compound  symmetry  functional  spin magnetization [T]  measured
Ti5Mn4Ga  P4/mmm  r2SCAN + spin-orbit coupling  0.19  -
Li2CrVSe4  P2/m  r2SCAN + spin-orbit coupling  0.39  -
MnRh4AuGa2  P4/mmm  r2SCAN + spin-orbit coupling  0.57  -
Co2CrGa  P4/mmm  r2SCAN + spin-orbit coupling  0.86  Co2CrGa (Fm-3m): saturation moment per atom 0.7525 μB
CrNi14Zn  P4/mmm  r2SCAN + spin-orbit coupling  0.39  -
epsilon-cobalt metal  P4132  r2SCAN + spin-orbit coupling  1.94  Co (hcp, P63/mmc): saturation magnetisation 1.82 T (298 K)
NbCo2Ir  P4/mmm  r2SCAN + spin-orbit coupling  0.36  -
GdScCCl2  P3m1  r2SCAN + spin-orbit coupling  0.81  -
TiFe2Pd6  Fmmm  r2SCAN + spin-orbit coupling  0.64  -
YRu2  Fd-3m  r2SCAN + spin-orbit coupling  0.09  -
CeFe9Si4  I4/mcm  r2SCAN + spin-orbit coupling  1.27  net moment 0.407 μB/atom (with an Fe₃Si impurity's share subtracted, at 10 K, by magnetometry in 7 T)
SrAg2MnS4  I-42m  r2SCAN + spin-orbit coupling  0.22  -
Li2EuHfF8  I-4  r2SCAN + spin-orbit coupling  0.56  -
Rb2KNiF6  I4/mmm  r2SCAN + spin-orbit coupling  0.07  -
Ti4MnFe  P4/mmm  r2SCAN + spin-orbit coupling  0.29  -
TiMoTe3F  P3m1  r2SCAN + spin-orbit coupling  0.09  -
V4Mn5Fe  P4/mmm  r2SCAN + spin-orbit coupling  0.62  -
NbNi8  I4/mmm  r2SCAN + spin-orbit coupling  0.30  -
LaAg6F12  R-3  r2SCAN + spin-orbit coupling  0.12  -
Fe5Co6Ir  Cmmm  r2SCAN + spin-orbit coupling  2.23  -
FeCuSb  P4/nmm  r2SCAN + spin-orbit coupling  0.63  saturation moment per atom 0.5667 μB (polycrystal, 2 K, SQUID magnetometry)
MnCo4In  F-43m  r2SCAN + spin-orbit coupling  1.59  -
Sc4MnZn3  P4/mmm  r2SCAN + spin-orbit coupling  0.22  -
ZrNiPt6  C2/m  r2SCAN + spin-orbit coupling  0.10  -
Fe3IrP8  P2/m  r2SCAN + spin-orbit coupling  0.07  -
WMnAs2  Pmn21  r2SCAN + spin-orbit coupling  0.56  -
Sc6FeSn2  P-62m  r2SCAN + spin-orbit coupling  0.06  -
ZrCrAl5  P4/mmm  r2SCAN + spin-orbit coupling  0.25  -
Mn4Ni8Ga3Ge  R-3m  r2SCAN + spin-orbit coupling  1.14  -
Ni2Pt3Cu  P4/mmm  r2SCAN + spin-orbit coupling  0.42  -
MnNi15As4  P4/mmm  r2SCAN + spin-orbit coupling  0.56  -
Cr4InAlC2  P-6m2  r2SCAN + spin-orbit coupling  0.06  -